| compound | symmetry | system | measured | method | remark | result |
|---|---|---|---|---|---|---|
| La3CaP2Te2 | R-3m | - | - | PBEsol | - | logarithmic average phonon frequency ω_log 17.4 meV; product λ⟨ω²⟩ of EPC constant and mean square phonon frequency 58 meV² |
| In3Pd4K2 | P-3m1 | (0001) facet | - | r2SCAN+rVV10 | - | E_vac − EF 2.19 eV |
| AlGaMn | I4/mmm | - | - | r²SCAN | - | E_form -0.16 eV per atom |
| C15 Au2Na | - | -1.5% biaxial strain in the (001) plane, other dimensions held | - | LDA | - | theoretical band gap 0.00 eV |
| CsCl-type TlY | - | - | - | PBEsol | - | compression modulus 62 GPa |
| TiMo3 | Pm-3n | - | - | EAM (force field) | without LO-TO splitting | top zone-centre optical mode 331 1/cm |
| ReSi (rhenium monosilicide) | P213 | - | volume = 13.61 Å³/atom (diffraction) | r²SCAN | - | volume 13.6 Å³ per atom |
| α2-trititanium aluminide | - | - | formation enthalpy = -100.4 kJ/mol (300 K) | r2SCAN+SOC | doubtful: it includes the strain energy of another functional's geometry | E_form -0.31 eV per atom |
| NiMnSe2O6 | P21/c | - | - | r2SCAN+U | - | theoretical density 5.21 g cm⁻³ |
| KSeO2Cl | P21/m | - | - | r2SCAN+rVV10 | - | theoretical density 2.90 g cm⁻³; ΔE vs. competing phases 39 meV atom⁻¹; E_coh per atom 3.45 eV per atom |
| AlCu2Pt | Fm-3m | - | - | EAM (force field) | - | lowest zone-centre optic mode frequency (negative when imaginary) 159.1 1/cm |
| NbCaRbS4 | Pnma | - | - | a learned potential, on a structure that the potential relaxed and DFT didn't | - | equilibrium volume V0 from ML force field relaxation only (no DFT relaxation) 28.42 Å³ per atom; formation energy from a machine-learning potential on its own relaxed structure without DFT relaxation -1.478 eV per atom; energy relative to competing phases from a machine-learning potential, on a geometry optimized with the potential but not with DFT 125 meV atom⁻¹ |
| CdMnO2 | P3m1 | - | - | r2SCAN+U | - | theoretical density 5.59 g cm⁻³; ΔE vs. competing phases 65 meV atom⁻¹ |
| CsLi2Bi | Pmmn | - | - | r2SCAN+rVV10 | - | theoretical density 4.48 g cm⁻³; ΔE vs. competing phases -21 meV atom⁻¹; E_coh per atom 2.26 eV per atom |
| AuLi3 | Fm-3m | - | - | PET-OMAD-S (machine-learned potential) | - | E_form -0.36 eV per atom |
| Ta4W3 | R-3m | - | - | optB88-vdW | - | theoretical band gap 0.00 eV |